Computed values

## KSnP (P63/mmc), on the lattice of KZnP
DFT-HSE06 results
calculated bandgap energy: 0.00 eV

## ordered In0.5Al0.5P (P-4m2)
DFT-PBE results
calculated bandgap energy: 1.58 eV
experimental value: In0.5Al0.5P (alloy, F-43m): smallest direct gap 2.69 eV (film, 5 K)

## NiNbO4 (C2/m)
r2SCAN+U results
largest atomic magnetic moment: 1.11 μB
saturation magnetization: 0.16 T
magnitude of the spin polarisation of the Fermi-level density of states: 100 %
energy advantage of parallel spin alignment over the best alternative arrangement: 10 meV per magnetic atom

## antiperovskite La3InN
DFT-PBEsol results
mean linear thermal expansion coefficient at 300 K (full QHA, PBEsol): 8.7 ppm/°C
degree of cancellation of the positive part of the thermal expansion by negative-γ phonon modes at 300 K with the PBEsol functional: 0.0 %

## Sb2S2BrCl (Pmn21)
HSE06+D3 results
calculated bandgap energy: 2.29 eV

## 1T-stannic sulfide, -1.5% biaxial strain in (0001), no Poisson relaxation
r2SCAN+D3(BJ) results
harmonic average of the effective mass of holes over crystal directions: 0.588 m_e
E_strain: 6.369 meV per atom
mean biaxial stress (tension positive): -2.784 GPa

## CrTi3N3 (P4/mmm)
DFT-r2SCAN results
largest atomic magnetic moment: 2.39 μB
saturation magnetization: 0.00 T
magnitude of the spin polarisation of the Fermi-level density of states: 0.0 %
energy advantage of parallel spin alignment over the best alternative arrangement: -151.8 meV per magnetic atom

## CaPdH (P4/mmm)
DFT-r2SCAN results
total magnetic moment per atom: 0.00 μB/atom